DFT results

[r2SCANh] sulvanite-type Cu3NbTe4 [P-43m]: average volume per atom = 26.7 Å^3/atom
[PBE] tetragonal Sr3Cr2H2O5 [No. 139]: average volume per atom = 13.3 Å^3/atom
[PBE] WIr2Ag [P4/mmm]: average volume per atom = 15.7 Å^3/atom
[PBE] cubic Sr2YBiO6 [No. 225]: average volume per atom = 15.7 Å^3/atom
[AM05] molybdenum (Mo), external pressure of 15 GPa: average volume per atom = 14.5 Å^3/atom; vs measured: Mo (Im-3m) at ambient pressure: volume = 15.57 Å³/atom (diffraction)
[HSE06] tetragonal cadmium orthosilicate (Cd2SiO4) [No. 139]: average volume per atom = 10.4 Å^3/atom
[r2SCAN] tetragonal copper iron selenide (CuFeSe2) [No. 122]: average volume per atom = 21.1 Å^3/atom; vs measured: CuFeSe2 (P-42c): volume = 21.12 Å³/atom (diffraction)
[r2SCAN] monoclinic ZrPoO4 [No. 15]: average volume per atom = 12.9 Å^3/atom
[r2SCAN+rVV10] tetragonal Zn3BeTe4 [No. 121]: average volume per atom = 26.6 Å^3/atom
[r2SCAN] tetragonal CaLu2UN4 [No. 139]: average volume per atom = 13.9 Å^3/atom
[r2SCAN] monoclinic Ho4Sc2O9 [No. 12]: average volume per atom = 12.7 Å^3/atom
[rSCAN] zinc selenide (ZnSe): average volume per atom = 22.6 Å^3/atom; vs measured: volume = 22.55 Å³/atom (diffraction)
[PET-OMat-S (machine-learned potential)] diamond (carbon), +0.8% isotropic strain within the (001) plane: average volume per atom = 5.8 Å^3/atom; vs measured: unstrained C (Fd-3m): volume = 5.67 Å³/atom (diffraction)
[HSE06] Sn3SiO8 [Cmmm]: average volume per atom = 10.8 Å^3/atom
[LDA] cubic HfAu2Al [No. 225]: average volume per atom = 17.1 Å^3/atom
[r2SCAN] tetragonal CaLuSe2 [No. 141]: average volume per atom = 23.6 Å^3/atom